Compound & Symmetry & System & Theory & Remark & Result & experimental value \\
\hline
Fe5O8 & C2/m & - & r²SCAN+U & - & electron DOS effective mass 1.3 m₀; electron effective density of states (Nc) at room temperature 3.9e+19 cm⁻³; energy of the next same-spin conduction band above the lowest conduction band 1.51 eV; energy offset to the CBM of the other spin channel 1.06 eV; hole mass 1.7 m₀; m$_{h}$* (DOS) 3.5 m₀ & - \\
Immm K$_{2}$PtS$_{2}$(011) with a Fm$\bar{3}$m Au(100) overlayer, coincidence cell 2 & - & - & r²SCAN+rVV10 & - & shortest interatomic distance across the interface 2.61 angstrom; interface dipole potential 2.68 eV & - \\
BaMn6O12 & C2/m & - & r²SCAN+U & - & distance to the convex hull 0.0 meV atom⁻¹; ρ$_{calc}$ 5.17 g/cm3 & - \\
AsBeGeP & I2$_{1}$2$_{1}$2$_{1}$ & - & HSE06 + SOC & - & Seebeck tensor component S$_{aa}$ at 900 K without doping -11 μV/K; intrinsic Seebeck coefficient along the b axis at 600 K 50 μV/K; intrinsic Seebeck coefficient along the b axis at 900 K 47 μV/K; undoped c-axis Seebeck coefficient at 600 K 288 μV/K; undoped c-axis Seebeck coefficient at 900 K 209 μV/K & - \\
AlCdNO & Pmc2$_{1}$ & - & PBEsol & - & static relative permittivity 10 & - \\
monoclinic PuHoNa2Te4 & P2/m, No. 10 & - & r²SCAN+rVV10 shifted to the HSE06 gap & - & refractive index at 589 nm approximately along c* 2.65; RI at 589 nm (along b) 2.86; refractive index at 589 nm for light polarized at 4° to a 2.95 & - \\
AsCrTe(100) slab & Pca2$_{1}$ & 9.4 Å thick layer & HSE06 & - & calculated band-gap energy 0.5 eV & - \\
GeSe$_{4}$Sr$_{2}$ & Ama2 & - & r²SCAN+rVV10 shifted to the HSE06 gap & - & refractive index n along [100] at λ = 589 nm 2.52; RI at 589 nm (along b) 2.48; c-axis refractive index at 589 nm 2.56 & - \\
barium gadolinium fluoride & C2/c & temperature: 300 K & r2SCAN & - & κ$_{L}$ 2.0 W/mK; κ$_{lat}$ without phonon-isotope scattering 2.0 W/mK; κ$_{L}$ at 100 nm grain size 1.7 W/mK; lattice heat diffusivity 0.83 mm²/s; constant-volume heat capacity 2.42 MJ/(m³ K); heat-capacity-weighted relative anharmonic linewidth (% of phonon frequency) 4.0 & - \\
GePt$_{4}$Sr$_{2}$Zn$_{3}$ & P$\bar{4}$m2 & - & r2SCAN & metallic, and in good metals electrons carry most of the heat & Pugh's ductility index (B/G) 4.43; speed of sound (longitudinal) 3.58 km/s; transverse elastic wave velocity v$_{t}$ 1.49 km/s; Debye-averaged speed of sound 1.69 km/s; Θ$_{D}$ 186 K; κ$_{min}$ 0.50 W/mK & - \\
WZn7 & Fm-3m & - & r2SCAN & - & average volume per atom 14 Å³/atom & - \\
BaMgO$_{2}$ & P4/nmm & - & PBEsol & - & E$_{form}$ -2.7 eV atom⁻¹ & - \\
InS$_{2}$Ti & R$\bar{3}$m & - & r2SCAN & - & E$_{form}$ -1.2 eV atom⁻¹ & - \\
Ni$_{2}$Pt$_{12}$Ru & I4/m & - & r2SCAN & - & electronic DOS in a window of about ±0.4 eV centered on the Fermi energy 1.220 states/eV per atom; electron spin polarization in an energy window around E$_{F}$ -16.06 %; largest atomic spin magnetic moment 1.218 μB & - \\
Ag$_{2}$Au$_{3}$Ga$_{2}$ & C2/m & - & r2SCAN & - & Ag 4d orbital occupancy per atom 9.8; occupied Ag 4d band center relative to the Fermi level -4.92 eV; Au 5d orbital occupancy per atom 9.7; occupied Au 5d band center relative to the Fermi level -4.96 eV; Ga 4s orbital occupancy per atom 1.5; occupied Ga 4s band center relative to the Fermi level -6.40 eV & - \\
amorphous zirconium titanium bismuth oxide (Ti/(Zr+Ti+Bi) = 0.3, Bi/(Zr+Ti+Bi) = 0.2) & - & - & r²SCAN+rVV10 & a learned potential made the glass; this method failed its lab check; its conductivities tend to be low & AF thermal conductivity at 100 K 0.412 W/mK; AF thermal conductivity at 150 K 0.596 W/mK; AF thermal conductivity at 200 K 0.731 W/mK; AF thermal conductivity at 250 K 0.826 W/mK; AF thermal conductivity at 400 K 0.978 W/mK; AF thermal conductivity at 500 K 1.02 W/mK & - \\
NaLiSi$_{2}$O$_{5}$·2H$_{2}$O & C2/c & - & r2SCAN & - & rms displacement u$_{rms}$ of H along [100] at T = 298 K 0.158 angstrom; rms vibrational amplitude of H in the b direction at 298 K 0.192 angstrom; square root of the c-axis mean-square displacement (MSD) of H at 298 K 0.181 angstrom; rms displacement u$_{rms}$ of Si along [100] at T = 298 K 0.077 angstrom; rms vibrational amplitude of Si in the b direction at 298 K 0.076 angstrom; square root of the c-axis mean-square displacement (MSD) of Si at 298 K 0.071 angstrom & - \\
Co$_{4}$Fe & R$\bar{3}$m & - & r2SCAN & - & CIELAB lightness 76; CIELAB a* 1; colour coordinate b* -4; colour coordinate C* (CIELAB) 4 & - \\
Cd$_{2}$OSe & I$\bar{4}$2d & - & HSE06 & - & average volume per atom 22 Å³/atom & - \\
Cs3BiV2O8 & P-3m1 & - & r2SCAN & - & modulus of the vanadium nuclear quadrupole coupling e²Qq/h 1.51 MHz; frequency of the uppermost V NQR line 0.323 MHz & - \\
Br$_{6}$GaK$_{3}$Tl$_{2}$ & C2/m & - & r²SCAN+rVV10 & - & effective mass of electrons 0.47 m₀ & - \\
CoCr$_{3}$Na$_{3}$Se$_{8}$ & R$\bar{3}$m & - & r2SCAN & - & net spin moment 0.6 μB per atom & - \\
AsRuTa & F$\bar{4}$3m & - & r2SCAN & signs depend on the cell's orientation & electrooptic constant r$_{41}$ -0.74 pm/V & - \\
Ba$_{2}$LaO$_{6}$Pu & P2$_{1}$/c & - & r²SCAN+U & - & max. atomic-sphere spin moment m$_{s}$ 2.80 μB; stabilization energy of the best altermagnetic state over the best competing magnetic state -1.9 meV per magnetic atom & - \\
MnSeO4·H2O & C2/c & at 300 K & r²SCAN+U & - & 100 × F$_{cubic}$/F$_{harmonic}$ at classical thermal displacements 18 & - \\
FeMnZr & Amm2 & - & r2SCAN & - & ρ$_{calc}$ 7.15 g/cm3; formation energy ΔE$_{cp}$ relative to the most competing phases 43 meV atom⁻¹; energy of cohesion 4.67 eV atom⁻¹; DOS(E$_{F}$) 0.60 per eV per atom & - \\
Cu$_{3}$S$_{2}$TaTe$_{2}$ & Cmm2 & - & r2SCAN & - & average volume per atom 24 Å³/atom & - \\
ordered Mg$_{2.5}$Zn$_{0.5}$N$_{2}$ & Pmmn & - & r²SCAN shifted to the HSE06 gap & - & refractive index n along [100] at λ = 589 nm 2.41; RI at 589 nm (along b) 2.43; c-axis refractive index at 589 nm 2.32 & - \\
hcp elemental ruthenium & - & - & HSE06 & - & calculated band-gap energy 0.0 eV & band gap = 0 eV (a metal, no gap) \\
F$\bar{4}$3m InAs(111)A with a P$\bar{3}$m1 Ti$_{2}$O(0001) overlayer & - & - & r²SCAN+rVV10 & - & shortest interatomic distance across the interface 2.49 angstrom; interface dipole potential 0.454 eV & - \\
Ag$_{2}$Hg$_{2}$O$_{12}$Te$_{3}$ & P2$_{1}$/c & - & r2SCAN & - & stiffness coefficient c$_{11}$ 234 GPa; stiffness coefficient c$_{12}$ 56.3 GPa; stiffness coefficient c$_{13}$ 50.8 GPa; stiffness coefficient c$_{22}$ 98.2 GPa; stiffness coefficient c$_{23}$ 51.6 GPa; stiffness coefficient c$_{33}$ 88.7 GPa & - \\
Mo$_{2}$Ni$_{3}$Si(0001) slab & P6$_{3}$/mmc & - & r2SCAN & - & surface energy γ 2.9 J m-2 & - \\